DFT results

orthorhombic Rh5Ta in Cmmm was studied in HSE, where its V/N equals 14.1 Å³ per atom.
monoclinic Zr5Te3S in Cm was studied in PET-OMat-S (machine-learned potential), where its V/N equals 24.1 Å³ per atom.
rhombohedral AmNa6O6 in R-3 was studied in r²SCAN, where its V/N equals 13.8 Å³ per atom.
LaSnSb2 in P4/mmm was studied in r2SCAN+rVV10, where its V/N equals 27.9 Å³ per atom.
Within r²SCAN, TlIrF6 in R-3m is found to have a V/N of 16.2 Å³ per atom.
monoclinic PaLi2Cs2Te4 in C2/m was studied in r2SCAN+rVV10, where its V/N equals 35.7 Å³ per atom.
tetragonal BiIn3Hf12 in P4/mmm was studied in r²SCAN, where its V/N equals 21.7 Å³ per atom.
Within r2SCAN+rVV10, tetragonal CaGeTe2 in P4/mmm (no spin) is found to have a V/N of 29.4 Å³ per atom.
Within r²SCAN, Ta2Ru2SbAs in Pm is found to have a V/N of 18.4 Å³ per atom.
Within r²SCAN, tetragonal CrZr5 in P4/mmm is found to have a V/N of 22.1 Å³ per atom.
Sc3ZnS in Pm-3m was studied in DFT-LDA, where its V/N equals 20.6 Å³ per atom.
In experiments on GaAgSe2 (I-42d), the volume is 24.26 Å³/atom (diffraction). Within r²SCAN, monoclinic GaAgSe2 in C2/m is found to have a V/N of 20.3 Å³ per atom.
When VSb2 (I4/mcm) is measured, the volume is 20.18 Å³/atom (293 K, diffraction). tetragonal VSb2 in I4/mcm was studied in HISS, where its V/N equals 19.3 Å³ per atom.
Within r²SCAN, rhombohedral TiIn3Mg2S8 in R-3m is found to have a V/N of 21.9 Å³ per atom.
Within GGA-PBEsol, orthorhombic SnHf2GeO8 in Cmmm is found to have a V/N of 11.6 Å³ per atom.
Within r2SCAN+SOC, rhombohedral ScCaSe2 in R-3m is found to have a V/N of 22.8 Å³ per atom.
monoclinic AlB3PNAs2 in Cm was studied in GFN1-xTB (tight binding), where its V/N equals 12.6 Å³ per atom.
BaTi2AlO6 in Cm (+1% uniaxial strain along [001]) was studied in r²SCAN, where its V/N equals 11.2 Å³ per atom.
Within r²SCAN, rhombohedral AlGaZn2Sc4 in R-3m is found to have a V/N of 18.7 Å³ per atom.
Experiment gives C6H16N4O6 (P21/c) a volume of 8.22 Å³/atom (150 K, diffraction). monoclinic C6H16N4O6 in P2_1/c was studied in r2SCAN+rVV10, where its V/N equals 7.8 Å³ per atom.
A disordered solid solution of LaNixFe1−xO3 (x = 0.25) in R-3c was studied in r2SCAN+U (remark: One of its two starts of the spins gave no result, and may have been far lower, so its energies are only upper limits), where its V/N equals 12.1 Å³ per atom.
monoclinic GaAl2Zn6V3 in C2/m (at 2 GPa) was studied in r2SCAN+D3(BJ), where its V/N equals 13.3 Å³ per atom.
Within r²SCAN, hexagonal Bi2RuSc6 in P-62m is found to have a V/N of 23.2 Å³ per atom.
Measurements on MoMnO4 (C2/m) find a volume of 14.23 Å³/atom (diffraction). Within r2SCAN+U, α-MoMnO4 in C2/m is found to have a V/N of 14.4 Å³ per atom.
hexagonal RhY6As2 in P-62m was studied in r2SCAN+rVV10, where its V/N equals 24.8 Å³ per atom.
Mg2HgTe3 in Cc was studied in r2SCAN+rVV10, where its V/N equals 33.8 Å³ per atom.
In the lab, Sb2O3 (Fd-3m) shows a volume of 17.34 Å³/atom (diffraction). Within rev-vdW-DF2, orthorhombic Sb2O3 in Pmmn is found to have a V/N of 17.0 Å³ per atom.
Rh3Pd2Pt3 in C2/m was studied in r²SCAN, where its V/N equals 14.7 Å³ per atom.
Within MACE-MPA-0 (machine-learned potential), tetragonal P2O2Te in I4/mmm is found to have a V/N of 14.7 Å³ per atom.
RhIn3 in P42/mnm was studied in PET-OMat-S (machine-learned potential), where its V/N equals 23.0 Å³ per atom.
LaLuO3 in R-3 was studied in GGA-PBEsol, where its V/N equals 15.2 Å³ per atom.
cubic PtBa4 in Pm-3m was studied in HSE, where its V/N equals 52.8 Å³ per atom.